DFT results

ordered Hf₂TiSi₀.₅Ge₁.₅ in Amm2, [100] axis strained uniaxially by -1.2% by MACE-MPA-0 (machine-learned potential) -> average volume per atom 17.6 Å3/atom
CrAl₅ in P6₃22 by r2SCAN -> shortest Al–Al distance 2.73 Å, distance between the nearest chromium and aluminum atoms 2.73 Å
NdWO4Cl in C2/m by r2SCAN -> average volume per atom 18.9 Å3/atom
GdAu₃O₆ in P3̄m1, gap: HSE06, wavelength: 589, thickness: 500 by r2SCAN with independent particles and HSE06's gap, at 589 nm -> n at 589 nm (for ħω < direct E_g) 2.44, birefringence Δn at 589 nm for a photon energy below the direct gap 0.389
MgNiGe in I4/mmm by r2SCAN -> average volume per atom 15.6 Å3/atom; vs lab value: MgNiGe (Pnma): volume 15.25 Å³/atom (293 K, diffraction)
Sr₂ZnAs in Amm2 by r2SCAN+rVV10 (remark: metallic, and in good metals electrons carry most of the heat) -> B/G 1.45, longitudinal elastic wave velocity (v_l) 4.13 km s⁻¹, transverse sound velocity 2.48 km s⁻¹, v_m 2.74 km s⁻¹, Debye temperature θ_D 267 K, minimum lattice thermal conductivity κ_min 0.54 W/(m·K)
CaFe2C2 in I4/mmm by r2SCAN -> a-axis length 3.464 Å, unit-cell edge length c 9.803 Å, density 4.963 g/cm3, average distance from each atom to its closest neighbor 2.112 Å, shortest Ca nearest-neighbour distance 2.967 Å, d_max from Ca to its first coordination shell 3.464 Å
C₁₃H₁₃F₃N₂O₂ in P1̄ by r2SCAN+rVV10 -> mean Bader effective charge Q_B of C 0.36 e, mean Bader effective charge Q_B of H 0.11 e, mean Bader effective charge Q_B of O -1.20 e, mean Bader effective charge Q_B of N -0.84 e, mean Bader effective charge Q_B of F -0.68 e
Cs₂MgCoAg₂S₄ in C222 by HSE06 -> average volume per atom 27.6 Å3/atom
Fe₂O₃(0001) grown on Cr₂O₃(0001) by r2SCAN+rVV10 -> interfacial work of separation 3.59 J m-2, shortest nearest-neighbor distance across the interface 2.04 Å, interfacial dipole -0.91 eV
K₂CdPb in Cmcm by HSE06 + spin-orbit coupling -> intrinsic S_cc(300 K) -259 μV/K, intrinsic S_cc(600 K) -232 μV/K, intrinsic S_cc(900 K) -218 μV/K
Zr₅Ti in Amm2 by r2SCAN -> DOS at the Fermi level 0.80 per eV per atom